rock-salt LiCl (Fm-3m): theory against experiment

Debye temperature
- calculated, BLYP: 358 K
- calculated, LDA: 459.9 K
- calculated, PBE0: 419 K
- calculated, PBE: 403.3 K
- calculated, HSE06: 418 K
- calculated, HSEsol: 439 K
- calculated, r2SCANh: 435 K
- calculated, MACE-MPA-0 (machine-learned potential): 419.4 K
- calculated, revPBE+D3: 468 K
- calculated, SCAN: 445.2 K
- calculated, PBEsol: 431.5 K
- calculated, PET-MAD-S 1.6 (machine-learned potential): 426.3 K
- calculated, r2SCAN: 435.1 K
- calculated, AM05: 407 K
- measured: 422 K

Entropy at 300 K
- calculated, PET-OMAD-S (machine-learned potential): 58.06 J/(K mol LiCl)
- calculated, PBEsol: 57.46 J/(K mol LiCl)
- calculated, PBE: 61.62 J/(K mol LiCl)
- calculated, LDA: 54.56 J/(K mol LiCl)
- measured: 59.3 J/(mol K) (standard entropy, powder, 298.15 K, low-temperature calorimetry)
- measured: 59.3 J/(mol K) (standard entropy, cubic, 298 K)

Young's modulus
- calculated, LDA: 67.65 GPa
- calculated, PBE0: 54.7 GPa
- calculated, r2SCAN: 58.3 GPa
- calculated, r2SCAN+rVV10: 62 GPa
- calculated, PBE+D3: 59.88 GPa
- calculated, HSE06: 54.4 GPa
- calculated, PET-OMAD-S (machine-learned potential): 57.05 GPa
- calculated, optB88-vdW: 57.9 GPa
- calculated, PBEsol: 58.38 GPa
- calculated, PBE: 50.47 GPa
- calculated, PET-MAD-S 1.6 (machine-learned potential): 56.57 GPa
- calculated, SCAN: 61.54 GPa
- calculated, RPBE: 41.2 GPa
- calculated, BEEF-vdW: 52.5 GPa
- measured: 47.97 GPa (NaCl structure, polycrystal, 298 K, Voigt-Reuss-Hill average of single-crystal constants, from single-crystal elastic constants)

Volume
- calculated, HSE06: 16.7 Å³/atom
- calculated, PBE+D3(BJ): 15.96 Å³/atom
- calculated, optB88-vdW: 16.63 Å³/atom
- calculated, PBE0: 16.7 Å³/atom
- calculated, PET-MAD-S 1.6+D3(BJ) (machine-learned potential): 16.29 Å³/atom
- calculated, CHGNet 0.3.0+D3(BJ) (machine-learned potential): 16.05 Å³/atom
- calculated, r2SCAN: 16.7 Å³/atom
- calculated, BLYP: 17.82 Å³/atom
- calculated, MACE-MPA-0+D3(BJ) (machine-learned potential): 16.49 Å³/atom
- calculated, PBEsol: 16.22 Å³/atom
- calculated, SevenNet-l3i5 (machine-learned potential): 17.16 Å³/atom
- calculated, PBE: 17.07 Å³/atom
- calculated, r2SCAN+D3(BJ): 15.98 Å³/atom
- calculated, vdW-DF2: 17.56 Å³/atom
- measured: 17.00 Å³/atom (diffraction)

Band gap
- calculated, PBEsol+D3: 6.14 eV
- calculated, B3LYP+D3(BJ): 8.41 eV
- calculated, rVV10: 6.22 eV
- calculated, WC: 6.34 eV
- calculated, GW (G₀W₀@PBEsol): 9.04 eV
- calculated, PBE: 6.26 eV
- calculated, revPBE+D3(BJ): 6.97 eV
- calculated, LDA: 6.48 eV
- calculated, GW (G₀W₀@LDA): 9.10 eV
- calculated, GW (G₀W₀@r2SCAN): 9.55 eV
- calculated, r2SCAN+D3: 7.48 eV
- calculated, mBJ: 8.53 eV
- calculated, GW (G₀W₀@PBE): 9.08 eV
- calculated, HSE06+D3(BJ): 8.00 eV
- measured: 9.5 eV (approximate, exciton absorption not clearly separated, optical absorption)
- measured: 9.4 eV (NaCl structure)
- measured: 9.33 eV
- measured: 8.6 eV (optical gap, lowest absorption peak)

Lattice constant a
- calculated, LDA: 4.964 Å
- calculated, PBE0: 5.113 Å
- calculated, HSEsol: 5.052 Å
- calculated, r2SCAN+D4: 5.092 Å
- calculated, HSE06: 5.113 Å
- calculated, B3LYP: 5.177 Å
- calculated, BEEF-vdW: 5.149 Å
- calculated, PBE: 5.145 Å
- calculated, r2SCAN0: 5.093 Å
- calculated, HSE06+D3: 4.996 Å
- calculated, revPBE: 5.246 Å
- calculated, PBEsol: 5.063 Å
- calculated, r2SCAN: 5.091 Å
- calculated, AM05: 5.121 Å
- measured: 5.13 Å (cF8)
- measured: 5.14 Å (cubic, 298 K, asymmetric X-ray film method)
- measured: 5.14 Å (300 K)

Heat capacity at 300 K
- calculated, PET-OMAD-S (machine-learned potential): 49.9 J/(K mol LiCl)
- calculated, PBEsol: 49 J/(K mol LiCl)
- calculated, LDA: 48 J/(K mol LiCl)
- calculated, PBE: 50.96 J/(K mol LiCl)
- measured: 47.99 J/(mol K) (heat capacity, 298 K)
- measured: 48.03 J/(mol K) (heat capacity, 298.15 K)
- measured: 48.1 J/(mol K) (heat capacity, 300 K)

Melting point
- calculated, r2SCAN: 807.4 K
- measured: 883 K (evaluated literature value)

TO phonon
- calculated, HSE06: 175 cm⁻¹
- calculated, PBEsol: 206 cm⁻¹
- calculated, r2SCAN: 192 cm⁻¹
- calculated, r2SCAN+rVV10: 208 cm⁻¹
- calculated, r2SCAN+D4: 200 cm⁻¹
- calculated, vdW-DF-cx: 216 cm⁻¹
- calculated, AM05: 182 cm⁻¹
- calculated, PBE0: 177 cm⁻¹
- calculated, PBE: 167 cm⁻¹
- calculated, revPBE: 137 cm⁻¹
- calculated, vdW-DF3-opt2: 204 cm⁻¹
- calculated, HSEsol: 204 cm⁻¹
- calculated, RPBE: 130 cm⁻¹
- calculated, LDA: 228 cm⁻¹
- measured: 191 cm⁻¹ (table mostly at 300 K)

Density
- calculated, r2SCAN+D3(BJ): 2.202 g/cm³
- calculated, r2SCAN+rVV10: 2.15 g/cm³
- calculated, PBEsol: 2.172 g/cm³
- calculated, PBE: 2.068 g/cm³
- calculated, r2SCAN: 2.11 g/cm³
- calculated, r2SCAN0: 2.13 g/cm³
- calculated, HSE06: 2.11 g/cm³
- measured: 2.068 g/cm³ (rock salt, 295 K, X-ray density)
- measured: 2.07 g/cm³ (rock-salt)
- measured: 2.074 g/cm³ (rock salt, 300 K, X-ray density)
- measured: 2040 kg/m³, or 2.04 g/cm³